formula, space group, case, method, remark, average volume per atom [Å^3/atom], experiment
MgNi3Al2, P4/mmm, -, DFT (r2SCAN), -, 12.4, -
ScAl3N4, P-43m, -, AM05, -, 11.4, -
C17H13N3O, P-1, -, r²SCAN+rVV10, -, 9.6, -
Pd3Au4, C2/m, -, DFT (r2SCAN), -, 16.4, -
KAuC2N2, R-3m, -, hybrid DFT (HSE06), doubtful: two programs disagree under PBEsol, 24.8, KAuC2N2 (R-3): volume = 22.41 Å³/atom (diffraction)
FeAl2O4, Fd-3m, -, vdW-DF-cx, -, 9.7, volume = 9.69 Å³/atom (diffraction)
ScMgRhCu, F-43m, -, DFT (r2SCAN), -, 15.9, -
Sb7O5F11, C2, at 5 GPa, DFT-PBEsol, -, 13.2, -